Simulation summary

CdZnTe2 (P-4m2) was studied in r²SCAN+rVV10, where its calculated direct gap E$_g$^dir equals 1.38 eV and its calculated E$_{gap}$ with SO coupling equals 1.11 eV. Within HSE06, FrPd2S3 (R-3m) is found to have a calculated direct gap E$_g$^dir of 1.83 eV, a calculated E$_{gap}$ with SO coupling of 1.78 eV and a calculated lowest direct energy gap with spin–orbit effects of 1.78 eV. Within HSE06, kilchoanite (tricalcium disilicate) is found to have a calculated direct gap E$_g$^dir of 6.48 eV. Ti$_3$GeO$_7$ (P2$_1$/m) was studied in r2SCAN, where its calculated direct gap E$_g$^dir equals 2.34 eV. Al$_2$Si$_2$O$_7$ (C2/c) was studied in HSE06, where its calculated direct gap E$_g$^dir equals 7.20 eV. WMo$_3$Se$_2$S$_6$ (P3m1) was studied in HSE06, where its calculated direct gap E$_g$^dir equals 1.26 eV, its calculated E$_{gap}$ with SO coupling equals 1.12 eV and its calculated lowest direct energy gap with spin–orbit effects equals 1.12 eV. RbBiMnSe3 (P21/m) was studied in HSE06, where its calculated direct gap E$_g$^dir equals 2.35 eV and its calculated E$_{gap}$ with SO coupling equals 1.67 eV. Within HSE06, Li$_5$PSe$_4$F$_2$ (Amm2) is found to have a calculated direct gap E$_g$^dir of 2.43 eV and a calculated E$_{gap}$ with SO coupling of 2.20 eV. Within HSE06, Ba$_2$Cu$_2$ThSe$_5$ (C2/m) is found to have a calculated direct gap E$_g$^dir of 1.48 eV, a calculated E$_{gap}$ with SO coupling of 1.29 eV and a calculated lowest direct energy gap with spin–orbit effects of 1.47 eV. Within GW (G0W0@r²SCAN), melilite-type Y$_2$Be$_2$GeO$_7$ is found to have a calculated direct gap E$_g$^dir of 7.38 eV, a quasiparticle weight at the valence band maximum of 0.79, a quasiparticle residue at the bottom of the conduction band of 0.85, a calculated E$_{gap}$ with SO coupling of 7.36 eV and a calculated lowest direct energy gap with spin–orbit effects of 7.36 eV. AgIn(SeO$_4$)$_2$ (R$\bar{3}$) was studied in HSE06, where its calculated direct gap E$_g$^dir equals 3.91 eV and its calculated E$_{gap}$ with SO coupling equals 3.63 eV. Within HSE06, Na$_2$PtO$_2$ (Immm) is found to have a calculated direct gap E$_g$^dir of 3.26 eV, a calculated E$_{gap}$ with SO coupling of 2.99 eV and a calculated lowest direct energy gap with spin–orbit effects of 3.14 eV. Within HSE06, K$_2$Te$_4$O$_9$ (P2$_1$/c) is found to have a calculated direct gap E$_g$^dir of 4.23 eV, a calculated E$_{gap}$ with SO coupling of 4.15 eV and a calculated lowest direct energy gap with spin–orbit effects of 4.18 eV. Within HSE06, PrYCl$_3$ (C2/m) (remark: 4f levels left out) is found to have a calculated direct gap E$_g$^dir of 1.17 eV. K$_2$HfO$_3$ (Cmc2$_1$) was studied in r²SCAN0, where its calculated direct gap E$_g$^dir equals 5.73 eV and its D$_{calc}$ equals 4.10 g/cc. Cs3Bi2F9 (P321) was studied in HSE06, where its calculated direct gap E$_g$^dir equals 5.95 eV, its calculated E$_{gap}$ with SO coupling equals 4.70 eV and its calculated lowest direct energy gap with spin–orbit effects equals 4.77 eV. olivine-type CaMgGeO$_4$ was studied in HSE06, where its calculated direct gap E$_g$^dir equals 5.56 eV. Within HSEsol, barium disulfide (C2/c) is found to have a calculated direct gap E$_g$^dir of 2.67 eV, a calculated E$_{gap}$ with SO coupling of 2.62 eV, a D$_{calc}$ of 3.91 g/cc and an energy relative to competing phases of -13 meV/atom. In experiments on BaS2 (C2/c), the density is 3.84 g/cm³ (YbS2 type, single crystal, X-ray density, X-ray diffraction). In experiments on BaS2 (C2/c), the band gap is 2.72 eV (nanostructure, diffuse reflectance). LiDyW2O8 (P2/c) was studied in HSE06 (remark: 4f levels left out), where its calculated direct gap E$_g$^dir equals 5.32 eV and its calculated E$_{gap}$ with SO coupling equals 5.16 eV. Cs2SiO2(OH)2 (P-1) was studied in HSE06, where its calculated direct gap E$_g$^dir equals 5.64 eV and its calculated E$_{gap}$ with SO coupling equals 5.59 eV. Within HSE06, CsBS$_2$ (R$\bar{3}$c) is found to have a calculated direct gap E$_g$^dir of 3.85 eV and a calculated E$_{gap}$ with SO coupling of 3.85 eV. Within HSE06, δ1-lithium zinc phosphate is found to have a calculated direct gap E$_g$^dir of 6.27 eV and a calculated E$_{gap}$ with SO coupling of 6.27 eV. Within HSE06, LuAl3C3 (P63/mmc) is found to have a calculated direct gap E$_g$^dir of 2.00 eV and a calculated E$_{gap}$ with SO coupling of 0.70 eV. Within HSE06, Li2ZnSiTe2Se2 (Pc) is found to have a calculated direct gap E$_g$^dir of 2.44 eV and a calculated E$_{gap}$ with SO coupling of 2.30 eV.